Compound, Space group, System, experiment, Theory, Remark, Result
B4PAs2Sb, Pmm2, -, -, DFT-PBEsol, -, lowest optical phonon at the zone centre (negative if imaginary) 119.7 cm⁻¹
SmCrS3, Pnma, -, -, DFT-r2SCAN, -, highest phonon frequency 386 cm-1; highest longitudinal phonon frequency at gamma 385 cm-1; mean phonon frequency 220 cm-1; Debye temperature of the mean phonon frequency 422 K; widest phonon gap 0 cm-1; zero point energy 40.9 meV/atom
Zr2Ni6Cu, C2/m, -, -, DFT-r2SCAN, -, quadrupole coupling size (Cu) 22.5 MHz; highest NQR line (Cu) 12.9 MHz
Fe2Ni5Ga, Fmmm, -, -, DFT-r2SCAN, -, field gradient Vzz (Fe) -2.69 ×10²¹ V/m²; field gradient's asymmetry (Fe) 0.79; field gradient Vzz (Ga) 0.54 ×10²¹ V/m²; field gradient's asymmetry (Ga) 0.22; quadrupole coupling size (Ga) 2.22 MHz; highest NQR line (Ga) 1.12 MHz
Ac2Te3S2, Cmmm, (010) surface, -, DFT-r2SCAN, -, work function 5.0 eV
amorphous C38Si38H24 at 1.773 g/cm³, -, -, -, r²SCAN+rVV10, a learned potential made the glass; this method failed its lab check; its conductivities tend to be low, Allen-Feldman thermal conductivity at 300 K 0.623 W/(m K); thermal diffusivity at 300 K 0.421 mm²/s
Ho2CdS4 spinel, -, -, "density 5.28 g/cm³ (spinel, experimental)", r²SCAN+rVV10, -, shear modulus 23.9 GPa; Young's modulus 64.6 GPa; Poisson ratio 0.35; density 5.47 g/cm³; hydrostatic bulk modulus 72.5 GPa; universal anisotropy index 0.60
C12H14N2O, P-1, -, -, r²SCAN+rVV10, -, field gradient Vzz (O) -16.9 ×10²¹ V/m²; field gradient's asymmetry (O) 0.25; quadrupole coupling size (O) 10.4 MHz; highest NQR line (O) 3.10 MHz
Ga5AlN4P2, R3, -, -, DSH, -, calculated widest gap near the Fermi level 1.533 eV; calculated gap between filled and empty levels 1.533 eV
MgCdSi2P4, I-4, -, -, DFT-PBEsol, -, electron effective mass 0.41 m_e
WMoS4, Cm, "sheet, 2 layers", "bulk WMoS4 (alloy, P63/mmc): smallest direct gap 1.85 eV (photoluminescence)", GLLB-SC, -, calculated smallest direct gap 2.125 eV
IrO2(110)/single-layer PdSe2 junction, -, -, -, r²SCAN+rVV10 with HSE06 band edges, "this method failed a lab check: a barrier's change between two contacts, against spectra", electron barrier 1.291 eV; hole barrier 0.954 eV